DFT results

DFT-r2SCAN predicts that Ca2N (space group R-3m) has an isotropic shear modulus of 15.8 GPa, an isotropic Young's modulus of 41.5 GPa, an isotropic Poisson's ratio of 0.310, an elastic constant C11 of 107 GPa, an elastic constant C12 of 29.4 GPa and an elastic constant C13 of 5.3 GPa. r2SCAN with spin–orbit coupling predicts that CoNi2Cu (space group R-3m) has an orbital moments (spins along c, Co) of 0.075 μB, an orbital moments (spins along c, Ni) of 0.045 μB and an orbital moments (spins along a, Ni) of 0.043 μB. DFT-r2SCAN gives Ti4AlSb (space group C2/m) an electrons per atom (filled shells, Sb 5p) of 3.7 and a band centre from the Fermi level (filled shells, Sb 5p) of -4.05 eV. DFT-HSE06 predicts that CaNaAuGeS4 (space group C2) (-4.5% biaxial strain in the (010) plane) has a mean electron effective mass of 0.49 m_e. DFT-r2SCAN gives the (010) surface of CoFeTe2 (space group Pc) a surface energy of 0.6 J/m2. DFT-HSE06 gives a complex of a Sc substitutional on Si and interstitial H in 4H-SiC (space group P6_3mc) a metastable transition level above valence band (-1/-2) of 1.52 eV and a metastable transition level below conduction band (-1/-2) of 1.62 eV. r2SCAN+rVV10 gives C8H8Br2F2 (space group P2_1/c) an elastic constant (C11) of 17.5 GPa, an elastic constant (C12) of 9.1 GPa, an elastic constant (C13) of 8.6 GPa, an elastic constant (C22) of 18.0 GPa, an elastic constant (C23) of 12.2 GPa and an elastic constant (C33) of 11.5 GPa. DFT-r2SCAN predicts that Sc3GaO6 (space group R-3) has a density of 4.39 g/cm³, an energy above competing phases of 11 meV/atom and a cohesive energy of 6.60 eV/atom. r2SCAN+rVV10 gives Na3Mg2PaTe6 (space group C2/m) a volume of 30 Å³/atom. DFT-r2SCAN predicts that MnIrGa (space group Pnma) has a states at the Fermi level per eV per atom of its element (Mn 3d) of 0.29, a states at the Fermi level per eV per atom of its element (Ir 5d) of 0.34, a states at the Fermi level per eV per atom of its element (Ga 4s) of 0.050 and a states at the Fermi level per eV per atom of its element (Ga 4p) of 0.17. r2SCAN with HSE06 band edges gives a Co substitutional on Pt in CdPtGeO5 (space group C2/c) a transition level above valence band (0/-1) of 1.06 eV, a transition level below conduction band (0/-1) of 1.30 eV, a transition level above valence band (-1/-2) of 1.98 eV and a transition level below conduction band (-1/-2) of 0.38 eV. DFT-r2SCAN predicts that MgAu5Ge (space group P4/mmm) has an electrons per atom (filled shells, Au 5d) of 9.7, a band centre from the Fermi level (filled shells, Au 5d) of -4.65 eV, an electrons per atom (filled shells, Ge 4s) of 1.7, a band centre from the Fermi level (filled shells, Ge 4s) of -8.92 eV, an electrons per atom (filled shells, Ge 4p) of 3.1 and a band centre from the Fermi level (filled shells, Ge 4p) of -4.19 eV. DFT-r2SCAN gives PdSe2 (space group C2/c) (at 600 K) a cubic forces at classical thermal displacements percent of harmonic of 24, a four phonon percent of heat carrying phonons scattering of 14 and a tunnelling percent of conductivity of 2. r2SCAN0 gives InSb2Se4Br (space group C2/m) (on the r2SCAN+rVV10 structure) a calculated least direct gap of 2.41 eV. Experiment gives it a band gap of 1.35 eV (UV-vis diffuse reflectance). r2SCAN+rVV10 with HSE06 band edges gives a P substitutional on N in C6H4Ag2N8 (space group Pna2_1) (site 4a at 0.15 0.28 0.47) a transition level above valence band (+1/0) of 0.77 eV and a transition level below conduction band (+1/0) of 2.07 eV. DFT-r2SCAN predicts that ScZr3C4 (space group P2/c) has a permittivity at 633 nm (ε1) of -2.0 and a permittivity at 633 nm (ε2) of 12. r2SCAN+rVV10 predicts that KOsH2Br8 (space group P-1) has an energy above hull of 21 meV/atom, a cohesive energy of 2.69 eV/atom, a density of 4.16 g/cm³ and a formation energy with spin-orbit coupling of -0.520 eV/atom. DFT-r2SCAN gives Sr2Au4Zn3Ga (space group P-4m2) a volume of 21 Å³/atom. DFT-HSE06 predicts that Ca2Ni3O8 (space group C2/m) has a calculated band gap of 2.5 eV. DFT-r2SCAN predicts that Tl3MnSc3S8 (space group R-3m) has a states at Fermi level with spin-orbit coupling of 0.03 per eV per atom. r2SCAN+rVV10 predicts that a SiC(110) (F-43m)/BiAlO3(11-20) (R3c) junction has a shortest distance across of 1.67 Å. r2SCAN with spin–orbit coupling predicts that electron carriers in SiSeS (space group P2_1/c) has a highest power factor over relaxation time (300 K) of 24 ×10¹⁰ W/(m K² s), a highest power factor over relaxation time (600 K) of 50 ×10¹⁰ W/(m K² s) and a highest power factor over relaxation time (900 K) of 71 ×10¹⁰ W/(m K² s). r2SCAN with HSE06 band edges gives an O substitutional on As in Be2GeSiAs4 (space group I-4) a transition level above valence band (+1/0) of 0.16 eV, a transition level below conduction band (+1/0) of 1.09 eV, a transition level above valence band (0/-1) of 0.66 eV and a transition level below conduction band (0/-1) of 0.60 eV. DFT-r2SCAN gives the (211) surface of Sc3Ru4Sn (space group Im-3m) a work function of 4.0 eV. DFT-r2SCAN predicts that SrHfN2 (space group I-42d) has a nearest neighbours (Hf–N) of 2.06 Å and a nearest neighbours (Sr–N) of 2.59 Å. r2SCAN+rVV10 predicts that Ni8Ge2B3 (space group Pmmn) has a formation energy of -0.3 eV/atom. DFT-r2SCAN gives Mg2HgCd (space group Fm-3m) a density of 7.32 g/cm³, an energy above competing phases of 16 meV/atom, a cohesive energy of 1.40 eV/atom and a states at Fermi level of 0.30 per eV per atom. r2SCAN+rVV10 gives C6H15Cl3N3P3 (space group P-1) an electron density of states mass of 3.4 m_e, an effective density of conduction states at 300 K of 1.6e+20 per cm³, a distance to the next conduction band of 0.00 eV, a hole mass of 2.2 m_e, a hole density of states mass of 4.0 m_e and an effective density of valence states at 300 K of 2e+20 per cm³. G0W0@r2SCAN (with r2SCAN's spin-orbit coupling added) gives zircon LuVO4 a calculated excess of the least direct gap over the band gap by G0W0 with spin-orbit coupling of 0.02 eV. DFT-r2SCAN predicts that Sr2NF (space group R-3m) has a highest polar longitudinal frequency of 481 cm-1. DFT-r2SCAN predicts that YNbRu2 (space group P4/mmm) has a mean Bader charge (Y) of 1.50 e, a mean Bader charge (Nb) of 1.25 e and a mean Bader charge (Ru) of -1.37 e. DFT-PBEsol predicts that Na4GaI2Cl3 (space group Cm) has a bulk modulus of 21 GPa.